Within r²SCAN, BaLi in Pm-3m (remark: doubtful) is found to have an EPC constant λ of 0.517.

lithium in No. 229 (at 1 GPa) was studied in r²SCAN, where its EPC constant λ equals 0.480 and its average distance an electron travels between collisions at 300 K equals 12.45 nm. Measurements on Li (phase not stated) at ambient pressure find an electron–phonon coupling constant of 0.4 (recommended thermodynamic lambda).

Within GGA-PBEsol, orthorhombic osmium diboride (-1.2% biaxial strain in the (010) plane) is found to have an EPC constant λ of 0.474 and an average distance an electron travels between collisions at 300 K of 6.719 nm. When unstrained OsB2 (Pmmn) is measured, the electron–phonon coupling constant is 0.5 (by McMillan's formula, inverted McMillan formula).

Within r²SCAN, Nb₃Ir in No. 223 is found to have an EPC constant λ of 0.479 and an average distance an electron travels between collisions at 300 K of 5.422 nm.

Within GGA-PBEsol, Ti in Fm-3m is found to have an EPC constant λ of 1.192 and an average distance an electron travels between collisions at 300 K of 1.628 nm. As measured, Ti (hcp, P63/mmc) has an electron–phonon coupling constant of 0.38.

CsCl-type rhodium aluminide (at 1.5 GPa) was studied in r²SCAN, where its EPC constant λ equals 0.114 and its average distance an electron travels between collisions at 300 K equals 61.20 nm.

fluorite-type LuH2 in Fm-3m was studied in r²SCAN, where its EPC constant λ equals 0.334 and its average distance an electron travels between collisions at 300 K equals 10.03 nm.

TaMo in No. 221 was studied in GGA-PBEsol, where its EPC constant λ equals 0.256 and its average distance an electron travels between collisions at 300 K equals 17.02 nm.

Within r²SCAN, fcc Ca in Fm-3m (at 2 GPa) (remark: doubtful) is found to have an EPC constant λ of 0.145.

fluorite-type AuGa₂ was studied in r²SCAN, where its EPC constant λ equals 0.570 and its average distance an electron travels between collisions at 300 K equals 11.04 nm. In the lab, AuGa2 (Fm-3m) shows an electron–phonon coupling constant of 0.442 (fluorite, single crystal, by McMillan's formula, from measured Tc, assuming mu* = 0.1).

hcp yttrium in No. 194 (+1.5% biaxial strain in the (11-20) plane, other dimensions held) was studied in r²SCAN, where its EPC constant λ equals 0.690 and its average distance an electron travels between collisions at 300 K equals 1.947 nm. Measurements on unstrained Y (α, P63/mmc) find an electron–phonon coupling constant of 0.3.

Within r²SCAN, titanium nitride (at 1.5 GPa) is found to have an EPC constant λ of 0.750 and an average distance an electron travels between collisions at 300 K of 3.792 nm.